{"compound": "Sr2BiAlSe5", "space_group": "No. 36", "method": "HSE06", "calculated direct band gap [eV]": 2.58, "calculated E_g (with SOC) [eV]": 1.77, "calculated min. direct gap (incl. SOC) [eV]": 2.00}
{"compound": "Pb2SnAs2S6", "space_group": "No. 147", "method": "HSE06", "calculated direct band gap [eV]": 1.74, "calculated E_g (with SOC) [eV]": 0.96, "calculated min. direct gap (incl. SOC) [eV]": 1.45}
{"compound": "BaHgI4", "space_group": "No. 141", "method": "r²SCAN+rVV10", "calculated direct band gap [eV]": 2.03, "calculated E_g (with SOC) [eV]": 1.76}
{"compound": "tetragonal PtS", "experiment": "optical gap = 0.8 eV (298 K)", "method": "HSE06", "calculated direct band gap [eV]": 1.81}
{"compound": "SrLaZnTaO6", "space_group": "No. 4", "method": "HSE06", "calculated direct band gap [eV]": 5.72, "density ρ [g/cc]": 7.35, "signed distance to the hull of all other phases (positive above) [meV atom⁻¹]": 4}
{"compound": "Ce4Si2O7Se3", "space_group": "No. 141", "method": "HSE06", "calculated direct band gap [eV]": 3.18}
{"compound": "DyPaS4", "space_group": "No. 10", "method": "HSE06", "remark": "4f levels left out", "calculated direct band gap [eV]": 2.63, "calculated E_g (with SOC) [eV]": 2.16, "calculated min. direct gap (incl. SOC) [eV]": 2.42}
{"compound": "BiTaO4", "space_group": "Pnna", "experiment": "BiTaO4 (phase not stated): band gap = 2.7 eV; BiTaO4 (P-1): band gap = 3.06 eV (powder, UV-vis diffuse reflectance)", "method": "HSE06", "calculated direct band gap [eV]": 4.49, "calculated E_g (with SOC) [eV]": 4.18}
{"compound": "Na4CoO3", "space_group": "No. 9", "method": "HSE06", "calculated direct band gap [eV]": 2.78}
{"compound": "K3BiPu2Te6", "space_group": "No. 12", "method": "r²SCAN+rVV10", "calculated direct band gap [eV]": 0.75}
{"compound": "LaMnN3", "space_group": "No. 63", "method": "HSE06", "calculated direct band gap [eV]": 0.74}
{"compound": "Cs2BeBr4", "space_group": "No. 62", "method": "HSE06", "calculated direct band gap [eV]": 5.94, "calculated E_g (with SOC) [eV]": 5.86}